Calculations on Al6WO12 in R-3 with HSE06 yield a calculated energy band gap of 4.28 eV. Calculations on Sc9Ti3N13 in R3, rhombohedral with HSE06 yield a calculated energy band gap of 1.44 eV. With G0W0@HSE06 with spin-orbit coupling, we obtain for tungstic oxide (WO3) in R-3c, rhombohedral (start: HSE06) a calculated energy band gap of 2.08 eV. In experiments on WO3 (P21/c), the band gap is 2.68 eV (bulk). Calculations on BaSr2SnO in P4/mmm, tetragonal with HSE06 yield a calculated energy band gap of 0.00 eV. Calculations on TlAgFeBr4 in I-4, tetragonal with HSE06 yield a calculated energy band gap of 3.43 eV. With r2SCAN, we obtain for Ta3CoB4 in I41/amd, tetragonal a calculated energy band gap of 0.00 eV. With r²SCAN+U, we obtain for Na2Mn3O4 in P-3m1, trigonal a calculated energy band gap of 1.25 eV. With SG4, we obtain for Zr3VC3N in R3m a calculated energy band gap of 0.00 eV. With PBEsol, we obtain for HfNb2Sn(010) in P21/m, monoclinic (d_slab = 3.6 Å) a calculated energy band gap of 0.00 eV. With HSE06, we obtain for a (100) slab of W2Pt4Ni3 (approximately 8 Å thick, indexed in the ordered unit cell, with Cu on the outermost Ni sites) a calculated energy band gap of 0.00 eV. Calculations on barium pyroborate (Ba2B2O5) in P21/c, monoclinic with HSE06 yield a calculated energy band gap of 5.74 eV. With r2SCAN, we obtain for Li2CrZrS4 in P2/m, monoclinic a calculated energy band gap of 0.00 eV. Calculations on RbLiHgTe2 in I-4m2, tetragonal with HSE06 yield a calculated energy band gap of 1.39 eV. With HSE06, we obtain for mercurous hydride (HgH) in Fddd, orthorhombic a calculated energy band gap of 0.00 eV. With HSE06, we obtain for KNaRu2O6(001) in C2/c, monoclinic (d_slab = 13.7 Å) (remark: not the ground state; doubtful: the cells may be in different spin or electronic states, so their differences needn't come from the stated change) a calculated energy band gap of 2.17 eV. With LMBJ, we obtain for MgZn2O3 in P3m1, trigonal ((0001) in-plane biaxial strain of +4.5%) a calculated energy band gap of 3.15 eV. As measured, MgZn2O3 (alloy, P63mc) has a band gap of 3.99 eV (film, optical transmission). With r2SCAN, we obtain for Sr3Pt2Si4 in C2/m a calculated energy band gap of 0.00 eV. With HSE06, we obtain for ZnZr4S8 in R-3m, rhombohedral a calculated energy band gap of 0.00 eV. With r²SCAN+SOC, we obtain for Ta2V2GeSi in P4mm, tetragonal a calculated energy band gap of 0.00 eV. Calculations on Re3PtS4Te4 in R3m, rhombohedral with LDA yield a calculated energy band gap of 0.00 eV. Calculations on Sn2O3 in C2/m with M08-HX yield a calculated energy band gap of 4.57 eV. Calculations on BaSrZr2O6 in Amm2, orthorhombic with HSE06@PBE yield a calculated energy band gap of 5.15 eV. With HSE06, we obtain for KIBr4 in I4/mcm, tetragonal a calculated energy band gap of 2.54 eV. With LDA, we obtain for Bi3O4Cl in P4/mmm, tetragonal (constrained to the Bi3O4Br lattice) a calculated energy band gap of 0.80 eV. Experimentally, unstrained Bi3O4Cl (C2/c) has an optical gap of 2.79 eV (powder, indirect).